Computed values

Within r²SCAN+U shifted to the HSE06 gap, Cs2MnW3O12 (space group R-3m) is found to have a RI (long-wavelength limit) of 2.27, an optical permittivity ε_opt of 5.15, a n(589 nm) of 2.39, a static electronic birefringence of 0.147, a birefringence at a wavelength of 589 nm of 0.180 and an Abbe's number of 12.
LaCuPI (space group R-3m) was studied in r²SCAN+rVV10, where its electron density-of-states effective mass equals 1.9 m₀, its effective conduction band density of states (300 K) equals 6.5e+19 cm⁻³, its gap to the next-higher conduction band equals 0.62 eV, its effective mass (holes) equals 3.1 m₀, its DOS effective mass m*_DOS (holes) equals 5.7 m₀ and its Nv at room temperature equals 3.4e+20 cm⁻³.
Within DFT (r2SCAN), Rb2Mo(IO3)6 (space group R-3) (remark: has imaginary modes) is found to have a minimum phonon frequency (negative if imaginary) of -117 1/cm, a highest lattice vibrational frequency of 835 1/cm and a highest long-wavelength LO phonon frequency ωLO of 835 1/cm.
Within DFT (r2SCAN), CdHg5S2Se4 (space group P1) (ε_biax = -0.5% in the (001) plane) (remark: without LO-TO splitting) is found to have a maximum zone-center phonon frequency (no LO-TO splitting) of 265 1/cm.
Cu2HgSiTeS3 (space group Cm) was studied in r²SCAN with spin–orbit coupling (remark: The undoped crystal's own electrons and holes change the coefficient by 10 μV/K or more up to 10¹⁸ per cm³ at 600 K and up to 10¹⁹ at 900 K, and the second set's often at heavier doping and lower temperature too. Those values, of which some even have their sign reversed, hang on the gap, and on giving electrons and holes the same relaxation time. r2SCAN usually makes a gap too narrow. HSE06 gives these bands a gap of 1.21 eV), where its smallest eigenvalue of the σ/τ tensor at zero doping and 300 K equals 8e-05 ×10¹⁸ per Ω m s, its smallest eigenvalue of the σ/τ tensor at zero doping and 600 K equals 0.034 ×10¹⁸ per Ω m s and its smallest eigenvalue of the σ/τ tensor at zero doping and 900 K equals 0.31 ×10¹⁸ per Ω m s.
Holes in hafnium tungstate (space group P-3m1) was studied in HSE06 with spin–orbit coupling, where its thermoelectric power at 600 K and a carrier density of 1e+18 cm⁻³ equals 844 uV/K, its thermoelectric power at 600 K and a carrier density of 1e+19 cm⁻³ equals 646 uV/K, its thermoelectric power at 600 K and a carrier density of 1e+20 cm⁻³ equals 447 uV/K and its thermoelectric power at 600 K and a carrier density of 1e+21 cm⁻³ equals 250 uV/K.
copper(II) pyroarsenate (space group C2/m) was studied in r²SCAN+U, where its energy above hull (E_hull) equals 55 meV atom⁻¹ and its ρ_calc equals 5.02 g/cm^3. When Cu2As2O7 (monoclinic) is measured, the density is 4.67 g/cm³.
titanium(III) oxychloride (space group Pmmn) was studied in hybrid DFT (HSE06), where its calculated band gap Eg equals 2.33 eV. When it is measured, the band gap is 2.0 eV (orthorhombic FeOCl type, optical spectroscopy).